Computed values

Interstitial H in RbSb2 (space group C2/m) was studied in HSE06, where its (+/-) level relative to the valence band maximum equals 0.65 eV and its (+/-) level's depth below the conduction band minimum equals 0.24 eV. Within PBEsol, Mn₃ZnN (space group Pm3̄m, no. 221) is found to have a rigidity modulus of 117 GPa and a modulus of elasticity of 291 GPa. Zr₆PdSb (space group Pm3̄, no. 200) was studied in r²SCAN, where its DOS within ~0.2 eV of E_F equals 0.826 states/eV per atom. Rb₄Pu₃HfSe₈ (space group R3̄m, no. 166) was studied in r2SCAN+rVV10, where its density of states at the Fermi energy including spin-orbit interaction equals 0.85 per eV per atom. Rb4SrF6 (space group R-3c) was studied in r²SCAN, where its ΔH_f equals -3.19 eV/atom. A neutral Al vacancy in WAlB (space group I41/amd) (Al-rich) was studied in r²SCAN, where its defect formation enthalpy ΔH_f equals 0.71 eV. Within r²SCAN, Y₃Mg₃PtCuZn (space group P6̄, no. 174) is found to have a wavelength of the reflectance dip of 580 nm and a reflectivity at the dip of 61 %. Na₂AlVF₇ (space group Imma, no. 74) was studied in r2SCAN+U, where its CBM effective mass equals 0.60 m₀. Within r2SCAN shifted to the HSE06 gap, Ba₂TiNbS₆ (space group R3̄m, no. 166) is found to have a calculated energy difference ΔE (absorption onset minus band gap) of 0.31 eV, a direct absorption onset at α = 10 μm⁻¹ of 0.86 eV, an absorption coefficient at 589 nm from direct transitions of 25 per μm and an ideal solar cell efficiency η (thickness L = 0.5 μm, direct absorption) of 12.2 %. Within HSE06, LiFeGe2O6 (space group C2/c) is found to have a high-frequency dielectric constant of 3.55, an index of refraction (n) of 1.88, a birefringence of 0.070, a R (below E_g) of 0.094 and an electronic dipole polarizability of 12.5 Å³ per formula unit. Within r²SCAN, the (0001) surface of β-V2N (space group P-31m) (ending in half a plane of N over 3 V) is found to have an electron work function of 4.88 eV. Within r²SCAN, HoWO4Br (space group P-1) is found to have an occupation n_5d per Ho atom of 1.2, a centre of gravity of the occupied Ho 5d states with respect to the top of the valence band of -3.93 eV, an occupation n_5d per W atom of 3.1, a centre of gravity of the occupied W 5d states with respect to the top of the valence band of -5.27 eV, an occupation n_2p per O atom of 4.8 and a centre of gravity of the occupied O 2p states with respect to the top of the valence band of -3.76 eV. Within RPBE, the (110) surface of Fe3Si (space group Fm-3m) is found to have an adsorption energy of atomic hydrogen at the GGA-RPBE level of -0.68 eV, an energy of adsorption of OH (GGA-RPBE) of -0.57 eV and a relative adsorption energy E_ad(H) − E_ad(OH) at the RPBE level of -0.12 eV. Within HSE06, Nb₂WS₆ (space group C2/m, no. 12) is found to have a calculated band-gap energy of 0.00 eV. Te_Mo in In₂MoO₄(TeO₃)₂ (space group P2₁/c, no. 14) (optimal growth conditions for forming the defect) was studied in r2SCAN+rVV10 with HSE06 band edges (remark: further charges may be stable), where its formation energy at the VBM for charge state -2 equals 6.50 eV and its formation energy at the VBM for charge state -3 equals 9.64 eV. BiTa₇O₁₉ (space group P6₃22, no. 182) was studied in r2SCAN shifted to the HSE06 gap+SOC, where its refractive index at 589 nm (E ⊥ c) equals 2.32 and its refractive index along the c axis at 589 nm equals 2.36. Within PBEsol, CaCuF₆ (space group R3̄, no. 148) (+0.8% (0001) biaxial strain) is found to have a volume of 13.3 Å^3/atom. Within HISS, AlInGa₂P₃As (space group Cm, no. 8) is found to have a calculated band-gap energy of 2.41 eV. K2MgH4 (space group I4/mmm) was studied in r²SCAN, where its volume equals 15.5 Å^3/atom. As measured, it has a volume of 15.82 Å³/atom (diffraction). Within r²SCAN, V4Mo (space group R-3m) is found to have a ΔH_f of -0.07 eV/atom. Within the RPA on formation and cohesion (on r2SCAN's orbitals), C₆H₁₄N₄ (space group P2₁/c, no. 14) is found to have a compound formation energy from RPA total energies of -0.11 eV/atom and an E_coh (RPA) of 4.04 eV/atom. Within r²SCAN, MgZn(SO₄)₂ (space group P2₁/c, no. 14) is found to have a rigidity modulus of 43.8 GPa, a modulus of elasticity of 110 GPa, a Poisson's ratio of 0.26, a calculated density of 3.41 g/cm^3, a K of 71.3 GPa and a universal anisotropy index A^U of 0.43. Within r2SCAN+rVV10, Sc₃Sb₂Se (space group P3̄m1, no. 164) is found to have a second-highest principal plasma energy divided by the highest of 1, a planar-surface α_s of 57 %, a light transmittance τ_v of a layer of thickness 200 nm under daylight illumination of 0.00 %, a LSPR quality factor −ε′/ε″ (λ = 555 nm) of 0.00, a R(555 nm) of 39 % and a polarization contrast in reflectance at 555 nm of 2 points. SnAsP (space group Pbam) was studied in r2SCAN+rVV10, where its ΔH_f equals -0.02 eV/atom.